First-principles data

MgZn₂As₂ (space group P-3m1, #164); MS2; calculated E_gap 0.18 eV
orthorhombic Y₂W₃O₁₂, Sᵢ center; r2SCAN, against HSE06's band edges; donor depth below E_c 3.86 eV; acceptor ionization energy 4.23 eV; depth of the defect's deepest level from the nearer band edge 2.29 eV
AgTeO3 (space group P21/m); DD-r2SCANH with spin-orbit coupling; calculated E_gap 3.30 eV
zinc-blende SiGe (space group F-43m), +1.2% uniaxial strain along [001]; PET-OMAD-S (machine-learned potential) (remark: without LO-TO splitting); highest-frequency Γ mode without LO–TO splitting 402 1/cm; vs observed: Si0.5Ge0.5 (diamond-type random alloy, Fd-3m): highest zone-centre phonon = 490 cm⁻¹ (film, 300 K, Raman scattering)
RbSb₂ (space group C2/m, #12), Te_Sb center, 4i, frac. coords. 0.43 0 0.18, growth conditions minimizing the defect's E_form; r2SCAN+rVV10 with HSE06 band edges; energy of formation for net charge +1 with the electron chemical potential at the VBM 0.82 eV; energy of formation for net charge 0 with the electron chemical potential at the VBM 1.10 eV; energy of formation for net charge -1 with the electron chemical potential at the VBM 1.56 eV
InV3O9 (space group C2/c); DFT-r2SCAN; elastic tensor component C46 1.9 GPa
Sr₂Ag₂Sn (space group C2/c, #15); DFT-r2SCAN; bare plasma frequency ω_pl 1.58 eV; RMS Fermi velocity 4.13 ×10⁵ m/s; figure of merit ρ_0λ 87.8 ×10⁻¹⁶ Ω m²; smallest intraband plasma frequency 1.23 eV; largest principal value of ω_p 1.91 eV; ρλ product along the best axis 65.1 ×10⁻¹⁶ Ω m²
SiB (space group P6₃/mmc, #194); DFT-r2SCAN; TD-DFT optical penetration depth δ_p at λ = 30.4 nm 133.4 nm; TD-DFT optical penetration depth δ_p at λ = 58.4 nm 17.6 nm; 30.4 nm reflectivity calculated with time-dependent DFT 0.57 %; 58.4 nm reflectivity calculated with time-dependent DFT 26.9 %
MgZn2WN4 (space group I-42m); r2SCAN shifted to the HSE06 gap; refractive index for 589 nm light polarised normal to the c axis 2.45; c-axis refractive index at 589 nm 2.56
In₂Se₃ (space group P-3m1, #164); DFT-HSE06; calculated E_g^dir 1.16 eV; vs observed: In2Se3 (phase not stated): smallest direct gap = 1.42 eV (direct)
Zn2Mn3O8 (space group Pmn21); r2SCAN+U; effective mass of electrons 1.80 mₑ
zinc-blende BeS (space group F-43m); r2SCAN+rVV10; G 70 GPa; Young's modulus 170 GPa
V₅MoAl₂ (space group P-4m2, #115); DFT-r2SCAN; occupation n_3d per V atom 4.0; band center ε_3d − E_F of occupied V states -1.41 eV; occupation n_4d per Mo atom 5.5; band center ε_4d − E_F of occupied Mo states -2.15 eV; occupation n_3p per Al atom 2.5; band center ε_3p − E_F of occupied Al states -2.63 eV
PbErInCl₆ (space group P-31c, #163); r2SCAN+rVV10 shifted to the HSE06 gap; RI (long-wavelength limit) 1.90; high-frequency dielectric constant ε_∞ 3.62; RI at 589 nm 1.96; Δn(λ → ∞) 0.049; birefringence Δn at 589 nm 0.052; Abbe's number 20
PrNiO₃ (space group Pnma, #62); DFT-HSE06 (remark: 4f levels left out); calculated band gap in one spin channel 3.86 eV
NaPSe₂ (space group R-3m, #166); DFT-PBEsol; elastic modulus C33 74.74 GPa; elastic modulus C44 26.38 GPa; ν (Hill average) 0.238; isotropic aggregate V_P 4.632 km s⁻¹; isotropic aggregate V_S 2.717 km s⁻¹; Debye temperature from elastic wave velocities 324.4 K
hexagonal YInO₃ (space group P6₃cm, #185); DFT-r2SCAN (remark: without LO-TO splitting); highest-frequency Γ mode without LO–TO splitting 641 1/cm; vs observed: highest zone-centre phonon = 611 cm⁻¹ (powder, 295 K, Raman)
chalcopyrite LiInSe₂; r2SCAN+rVV10; atomic volume 25.8 Å^3/atom
CdSbAs (space group I2₁2₁2₁, #24), temperature: 600, bands: hse06, doping: 19; Boltzmann transport at a constant relaxation time (r2SCAN's bands fitted to HSE06's, with spin-orbit coupling); Seebeck coefficient at 600 K and an electron concentration of 10¹⁹ cm⁻³ in the constant relaxation time approximation -219 μV/K; m*_cond (10¹⁹ electrons/cm³, 600 K) 0.19 mₑ; Fermi surface complexity factor at an electron concentration of 10¹⁹ cm⁻³ and 600 K 1.7; power factor S²σ at optimal electron doping at 600 K for a relaxation time of 10 fs 11.6 μW/(cm K²); doping-optimised n-type power factor along the most favourable axis at 600 K for a 10 fs scattering time 17.3 μW/(cm K²); n-type PF_best/PF_worst at 600 K and the optimal doping for the best axis 2.7
C8H15NO6 (space group P21); r2SCAN+rVV10; m_e* at 4° from the (100) plane normal 6.3 mₑ; electron effective mass at 4° from the c axis 17 mₑ; effective electron mass in the b direction 50 mₑ
In3GaP3Sb (space group Cm), -3% uniaxial strain along [010]; DFT-r2SCAN; atomic volume 26.0 Å^3/atom
Mg₂MnNbO₆ (space group P1, #1), T = 600 K; r2SCAN+U; cubic anharmonicity of the forces at classical thermal amplitudes as a percentage of the harmonic term 21; four-phonon percentage of the total scattering rate of heat-carrying phonons 11; off-diagonal contribution to lattice thermal conductivity in percent 20
ordered MgTe₀.₂₅Se₀.₅S₀.₂₅ (space group P-4m2, #115), mobile electrons; r2SCAN with spin–orbit coupling; maximum PF/τ at 300 K with a Seebeck coefficient of at least 100 μV/K in magnitude 2.0 ×10¹⁰ W/(m K² s); maximum PF/τ at 600 K with a Seebeck coefficient of at least 100 μV/K in magnitude 5.6 ×10¹⁰ W/(m K² s)
LaMgNiGa₂ (space group Imm2, #44); DFT-r2SCAN; atomic volume 19.8 Å^3/atom